Calculated properties

Formula  Space group  Case  Functional  Remark  Result  experiment
Y2Co2CSn2  C2/m  -  DFT (r2SCAN)  -  atomic volume 18.6 Å3/atom  -
Y2RuPt  P4/mmm  -  DFT (r2SCAN)  -  DOS at E_F with SOC 0.34 per eV per atom; cohesive energy per atom with spin-orbit coupling (SOC) 5.66 eV atom⁻¹  -
Sn2BiAs  R-3m  -  r2SCAN+rVV10  -  shear modulus 24.5 GPa; Young's modulus of elasticity 65.0 GPa; Poisson's ratio ν 0.33; volumetric mass density 7.98 g/cc; bulk modulus under hydrostatic loading 62.4 GPa; universal anisotropic index 3.6  -
Nb2O5  Cmcm  (010) surface  DFT (r2SCAN)  -  specific surface energy 0.50 J/m²  -
Co2Ni4Zn  C2/m  -  r2SCAN + spin-orbit coupling  -  κ (magnetic hardness) 0.97; theoretical limit of the magnetic energy product (BH)_max 159 kJ/m³; magnetic polarization J (spin only) 0.90 T  -
Fe(CO3)(O2)  P1  -  r2SCAN+U+rVV10  -  atomic volume 10.7 Å3/atom  -
Na3Li2ReO6  C2/m  -  DFT (r2SCAN)  -  conduction-band effective mass 2.30 m_e  -
PtOF2  Pca21  F on O's site  r2SCAN+rVV10 with HSE06 band edges  -  zero-phonon energy for hole capture at a centre of charge 0 1.31 eV; relaxation energy E_rel (hole capture, initial charge 0) 0.25 eV; ⟨ħω⟩ (h⁺ capture, initial q = 0) 49 meV; free-to-bound emission peak (radiative hole capture, initial q = 0) 1.06 eV  -
GeSi2  I41/amd  (001) surface, 12.4 Å film, hydrogen-capped  hybrid DFT (HSE06)  -  theoretical lowest direct band-gap energy E_dir 1.540 eV  -
MgRh2Ir  Imm2  -  DFT (r2SCAN)  -  volume-normalised absorption cross-section of a small spherical particle in water over 400–700 nm 9.6 μm²/μm³; volume-normalised absorption cross-section of a small spherical particle in water over 700–1350 nm 3.0 μm²/μm³  -
anticotunnite Mg2Ge  -  +1.6% biaxial strain in the (001) plane, other dimensions held  CHGNet 0.3.0 (machine-learned potential)  -  strain energy per atom 3.269 meV/atom; mean biaxial stress (tension positive) 1.579 GPa  -
chalcopyrite ZnSnSb2  -  -  DFT (r2SCAN)  -  atomic volume 31.5 Å3/atom  -
Mg5IrAu  P4/mmm  -  DFT (r2SCAN)  -  DOS at E_F with SOC 0.36 per eV per atom  -
RbNa2RhH6  P-3m1  -  DFT (r2SCAN)  -  number of electrons in occupied 4p states per Rb atom 6.0; centre of gravity of the occupied Rb 4p states with respect to the top of the valence band -10.69 eV; number of electrons in occupied 4d states per Rh atom 8.4; centre of gravity of the occupied Rh 4d states with respect to the top of the valence band -0.90 eV; number of electrons in occupied 1s states per H atom 1.3; centre of gravity of the occupied H 1s states with respect to the top of the valence band -1.82 eV  -
Sn3TeS8  R-3m  conduction-band electrons  HSE06 + spin-orbit coupling  -  peak thermoelectric power factor per relaxation time at 900 K for a thermopower magnitude of 100 μV/K or more 28 ×10¹⁰ W/(m K² s)  -
AgPdV2S4  P-3m1  -  DFT (r2SCAN)  -  resistivity × MFP, worst axis 159 ×10⁻¹⁶ Ω m²  -
CrNbO4  C2/m  -  r2SCAN+U  -  B/G 2.46; P-wave velocity V_P 7.73 km s⁻¹; v_t 3.97 km s⁻¹; average sound velocity 4.45 km s⁻¹; Debye temperature (Θ_D) 570 K; κ_L,min 1.6 W m-1 K-1  -
PdPtB  Pmn21  1 + 1 superlattice  LDA+SOC  -  density of electronic states g(E) within roughly 0.4 eV on either side of the Fermi level 0.284 states/eV per atom  -
rutile (TiO2)  -  -  DFT (r2SCAN)  -  heat of formation -3.33 eV atom⁻¹  formation enthalpy -944.75 kJ/mol (rutile, 298.15 K, oxygen combustion calorimetry)
CoBr2·4H2O  P21/c  -  r2SCAN+U+rVV10  -  site-projected magnetic moment of Co 2.61 μ_B  -
Mg5Zr3Ta  Imm2  -  DFT-PBEsol  -  atomic volume 21.5 Å3/atom  -
Sn3O4  P21/c  +1.2% biaxial strain in the (100) plane  r2SCAN+rVV10  without LO-TO splitting  top zone-centre optical mode 703 cm^-1  Sn3O4 (monoclinic, P21/c): highest zone-centre phonon 700 cm⁻¹ (film, 295 K, Raman)
Sc2Pt4Ga3  C2/m  -  DFT (r2SCAN)  -  interband ε_2 at 3 eV 11; interband ε_2 at 5 eV 9.5  -
BaPt2S3  P41212  -  r2SCAN + spin-orbit coupling  The undoped crystal's own electrons and holes change the coefficient by 10 μV/K or more up to 10¹⁸ per cm³ at 900 K, and the second set's often at heavier doping and lower temperature too. Those values hang on the gap, and on giving electrons and holes the same relaxation time. r2SCAN usually makes a gap too narrow  σ_a/τ (undoped, 600 K) 6.4e-05 ×10¹⁸ per Ω m s; σ_a/τ (undoped, 900 K) 0.0065 ×10¹⁸ per Ω m s; intrinsic σ/τ along c at 600 K 6.8e-05 ×10¹⁸ per Ω m s; intrinsic σ/τ along c at 900 K 0.0058 ×10¹⁸ per Ω m s  -